{"compound": "amorphous (In2O3)0.538(SiO2)0.462", "method": "r2SCAN with HSE06's shift", "remark": "a learned potential made the glass", "n at 633 nm": 1.897}
{"compound": "Li2LuO6Br", "space_group": "R-3, no. 148", "system": "external pressure of 8 GPa", "method": "r2SCAN", "lowest optical phonon frequency at Γ (imaginary shown as negative) [1/cm]": 147.6, "average high-frequency dielectric constant": 3.957, "directionally averaged long-wavelength refractive index": 1.989, "linear birefringence (e-ray index minus o-ray index)": 0.053}
{"compound": "ordered In0.5Ga0.25Al0.25Sb0.75As0.25", "space_group": "P1, no. 1", "method": "r2SCAN", "longest Al–neighbour distance in the first coordination sphere [Å]": 2.684}
{"compound": "BaAsS2", "space_group": "C2, no. 5", "method": "r2SCAN+rVV10", "energy above the convex hull [meV/atom]": 70, "cohesive energy of the solid [eV/atom]": 4.18, "mass per unit volume [g cm⁻³]": 4.15}
{"compound": "ZrGeSSe3", "space_group": "Cmc21, no. 36", "system": "freestanding sheet, 1-layer slab", "method": "rVV10", "cleavage energy [J m⁻²]": 0.42}
{"compound": "TiRu2RhAl2", "space_group": "P2/m", "method": "r2SCAN", "cell volume per atom [Å^3/atom]": 13.6}
{"compound": "C6H6CuIN2O", "space_group": "P21/c, no. 14", "method": "r2SCAN+rVV10", "Pugh's ratio B/G": 2.51, "longitudinal sound velocity [km/s]": 3.21, "v_t [km/s]": 1.64, "average sound velocity [km/s]": 1.84, "Debye temperature (Θ_D) [K]": 243, "minimum lattice thermal conductivity [W/m-K]": 0.72}
{"compound": "ThBrF3", "space_group": "Pnma, no. 62", "method": "r2SCAN shifted to the HSE06 gap", "zero-frequency electronic refractive index": 1.81, "ε_∞": 3.27, "n(589 nm)": 1.84, "optical anisotropy Δn in the long-wavelength limit": 0.054, "birefringence Δn at 589 nm": 0.058, "Abbe no.": 41}
{"compound": "CoCr2TiO6", "space_group": "R3, no. 146", "method": "r2SCAN+U", "elastic stiffness C15 [GPa]": 1.5}
{"compound": "MgZnSiO4", "space_group": "R-3", "method": "a hybrid's calculation of manganese's light (HSE06 ΔSCF on r2SCAN+U's structure, scaled to measurement)", "Mn²⁺ photoluminescence (PL) energy [eV]": 2.37}
{"compound": "Al(OH)3", "space_group": "P212121", "system": "holes", "method": "HSE06 + spin-orbit coupling", "remark": "The holes are so heavy that they may hop rather than move in bands, which the calculation assumes", "peak relaxation-time-normalized power factor at 300 K [×10¹⁰ W/(m K² s)]": 16, "peak relaxation-time-normalized power factor at 600 K [×10¹⁰ W/(m K² s)]": 19, "peak relaxation-time-normalized power factor at 900 K [×10¹⁰ W/(m K² s)]": 20}
{"compound": "Ti3Fe2Al3", "space_group": "P-62m, no. 189", "method": "r2SCAN", "magnetic ordering temperature in the mean-field approximation [K]": 622, "Θ_CW [K]": 622, "spin wave (SW) bandwidth W_SW [meV]": 290}
{"compound": "CdP2", "space_group": "I4122, no. 98", "system": "T/K = 600", "method": "r2SCAN", "frequency at 50% cumulative lattice thermal conductivity for 100 nm grains [1/cm]": 49, "frequency at 90% cumulative lattice thermal conductivity for 100 nm grains [1/cm]": 135}
{"compound": "Ti3PdZn4", "space_group": "Pmmn", "method": "r2SCAN", "V_zz at the Pd nucleus [×10²¹ V/m²]": 4.76, "Pd quadrupolar asymmetry parameter η_Q": 0.20, "absolute value of eQV_zz/h at the palladium nucleus [MHz]": 76.0, "frequency of the uppermost Pd NQR line [MHz]": 22.6}
{"compound": "Ru2ZrN", "space_group": "Cmmm", "method": "HSE06", "E_f [eV/atom]": -0.23}
{"compound": "Ti2Cr4Al3C3", "space_group": "C2/c, no. 15", "method": "r2SCAN", "occupation n_3d per Ti atom": 2.8, "DOS-weighted average of E − E_F over occupied Ti 3d states [eV]": -2.66, "occupation n_3d per Cr atom": 5.1, "DOS-weighted average of E − E_F over occupied Cr 3d states [eV]": -2.60, "occupation n_3p per Al atom": 2.3, "DOS-weighted average of E − E_F over occupied Al 3p states [eV]": -3.48}